DFT results

crystal; symmetry; case; method; remark; result
tetragonal Pt1 Re1 Ti2; P4/mmm, #123; -; DFT-r2SCAN; -; "density of states N(E) averaged over approximately E_F ± 0.2 eV 0.583 states/eV per atom; average Fermi velocity 4.034 10⁵ m/s; free-carrier plasma energy averaged over all directions 4.455 eV; bare in-plane plasma frequency ω_p,ab 4.037 eV; c-axis Drude plasma frequency 5.190 eV; orientationally averaged ρλ figure of merit 11.60 10⁻¹⁶ Ω m²"
NaSr3NbO6; R-3c; holes; HSE06 + spin-orbit coupling; -; "Seebeck coefficient at room temperature and a carrier concentration of 1e+18 cm⁻³ 730 μV/K; Seebeck coefficient at room temperature and a carrier concentration of 1e+19 cm⁻³ 532 μV/K; Seebeck coefficient at room temperature and a carrier concentration of 1e+20 cm⁻³ 335 μV/K; Seebeck coefficient at room temperature and a carrier concentration of 1e+21 cm⁻³ 146 μV/K"
Li2MgGeO4; Pmn21; -; a hybrid's calculation of manganese's light (HSE06 ΔSCF on r2SCAN+U's structure, scaled to measurement); -; E_em(Mn²⁺) 2.33 eV
hexagonal Cs1 S2 Sc1; P63/mmc, #194; -4.5% [1-100] uniaxial strain, lateral dimensions fixed; HISS; -; lowest zone-centre optic mode frequency (negative when imaginary) 51.34 cm-1
tetragonal Nb1 Pt2; I4/mmm, #139; (1 1 0) facet, 4.8 Å thick; vdW-DF-cx; -; density of states N(E) averaged over approximately E_F ± 0.2 eV 0.798 states/eV per atom
monoclinic C22 F14; C2/m, #12; (0 1 0) facet; r2SCAN+rVV10; -; surface energy per unit area 0.15 J/m²
orthorhombic Cr1 Ta1 Ti1; Imma, #74; -; DFT-r2SCAN; -; electronic DOS at the Fermi energy 1.21 per eV per atom
Zr5Si3 contact on Ge(001); -; -; DFT-r2SCAN; -; interfacial energy 0.19 J/m²
monoclinic Br4 Cl2 K2 W1; C2/m, #12; -; r2SCAN+U+rVV10; -; "energy above the convex hull 1 meV atom⁻¹; crystal density 4.13 g/cc"
orthorhombic Ba1 In2 Pd3; Cmcm, #63; -; DFT-r2SCAN; -; "average Bader volume of Ba 28.8 Å3; average Bader volume of Pd 23.8 Å3; average Bader volume of In 20.1 Å3"
monoclinic Bi2 Mn1 Se4; C2/m, #12; -; r2SCAN+rVV10; -; "electron density-of-states effective mass 0.57 m0; N_C (300 K) 1.1e+19 cm⁻³; separation between the lowest conduction band and the next one of the same spin 0.09 eV; effective mass of a hole (m*_h) 0.65 m0; DOS effective mass m*_DOS (holes) 0.76 m0; effective DOS N_v (T = 300 K) 1.7e+19 cm⁻³"
Cu5Ag4; I4/mmm; -; MACE-MPA-0 (machine-learned potential); -; "elastic constant C44 54.25 GPa; highest zone-center phonon frequency of the computed cell 188.2 cm-1; ν_H 0.350; polycrystalline P-wave velocity 4.002 km/s; polycrystalline shear wave velocity 1.924 km/s; elastic Debye temperature θ_D 262.6 K"
tetragonal La2 Rh3 Si4 Zn1; P-4m2, #115; -; DFT-r2SCAN; -; average volume per atom 17.8 Å3/atom
wurtzite AlN; -; antisite N on the Al sublattice (NAl), optimal growth conditions for forming the defect; r2SCAN with HSE06 band edges; further charges may be stable; energy of defect formation with the Fermi level at the gap centre 9.41 eV
arsenopyrite-type RuSbTe; P21/c, #14; F at the Te position (FTe); r2SCAN with HSE06 band edges; further charges may be stable; "ε(+/-) − E_v 0.49 eV; E_c − ε(+/-) 0.57 eV"
SrYGe3; Cmcm; -; DFT-r2SCAN; -; "real permittivity ε′ at 633 nm 0.69; optical dielectric constant (imaginary part, 633 nm) 15"
rhombohedral Ge1 La2 Rh3; R-3m, #166; -; DFT-PBEsol; -; "lowest zone-centre optic mode frequency (negative when imaginary) 78.67 cm-1; ab-plane electron-phonon resistivity at room temperature 36.45 μΩ-cm; phonon-induced electrical resistivity in the c direction at room temperature 19.84 μΩ-cm; electron-phonon coupling constant λ 0.463; conduction-electron mean free path at room temperature 5.112 nm"
hexagonal C2 S1 Si1 V4; P-6m2, #187; -; DFT-r2SCAN; -; electronic DOS at the Fermi energy 0.55 per eV per atom
orthorhombic Ag1 Ge2 Te3; Immm, #71; -; r2SCAN+rVV10; -; "single-crystal elastic constant C44 19.7 GPa; single-crystal elastic constant C55 31.6 GPa; single-crystal elastic constant C66 23.6 GPa"
orthorhombic Ba2 In1 Se5 Y1; Cmc21, #36; -; r2SCAN + spin-orbit coupling; -; "intrinsic a-axis conductivity normalised by the relaxation time τ at 900 K 0.00068 ×10¹⁸ per Ω m s; conductivity-to-relaxation-time ratio (undoped, b direction, 900 K) 0.00024 ×10¹⁸ per Ω m s; σ_c/τ (undoped, 900 K) 0.00040 ×10¹⁸ per Ω m s"
monoclinic As2 Hf2 O9; C2/m, #12; -; DFT-r2SCAN; -; "crystal density 5.94 g/cc; E_hull (compound itself excluded from the hull) -16 meV atom⁻¹; E_coh per atom 5.87 eV per atom"
Na2MgSi5O12 clinopyroxene; -; antisite Mg on the Si sublattice (MgSi), Wyckoff 2f, x = 0.5, y = 0.85, z = 0.25; r2SCAN with HSE06 band edges; further charges may be stable; "number of unpaired electrons (q = -1) 1; number of unpaired electrons (q = -2) 0.00"
RbIn5S8; C2/m; Rb vacancy; r2SCAN with HSE06 band edges; further charges may be stable; emission bandwidth at room temperature for electron capture by a center of charge 0 0.51 eV
orthorhombic Cu1 F12 O4 P2 S2; Fdd2, #43; -; DFT-r2SCAN; -; "electron density-of-states effective mass 21 m0; N_C (300 K) 2.4e+21 cm⁻³; separation between the lowest conduction band and the next one of the same spin 0.00 eV; absolute energy difference between the majority- and minority-spin conduction band edges 1.45 eV; effective mass of a hole (m*_h) 25 m0; DOS effective mass m*_DOS (holes) 7.5 m0"